1. PuCl5F (space group Imm2): r2SCAN+rVV10 formation energy from the elements -1.73 eV atom⁻¹
2. ScCo2 (space group Fd-3m): r2SCAN (remark: doubtful) formation energy from the elements -0.31 eV atom⁻¹; vs experiment: formation enthalpy -0.3368 eV/atom (powder, direct synthesis calorimetry)
3. MgScPdNi (space group F-43m): r2SCAN formation energy from the elements -0.57 eV atom⁻¹
4. GaAgMg2SeS3 (space group Cm): HSE06 formation energy from the elements -1.07 eV atom⁻¹
5. TaInS3 (space group Pnma): r2SCAN+rVV10 formation energy from the elements -0.91 eV atom⁻¹
6. Te2SeO7 (space group Pmn21): r2SCAN formation energy from the elements -0.89 eV atom⁻¹
7. NpBiF (space group C2/m): r2SCAN formation energy from the elements -2.03 eV atom⁻¹
8. La3Cu4In7 (space group C2/m): r2SCAN formation energy from the elements -0.43 eV atom⁻¹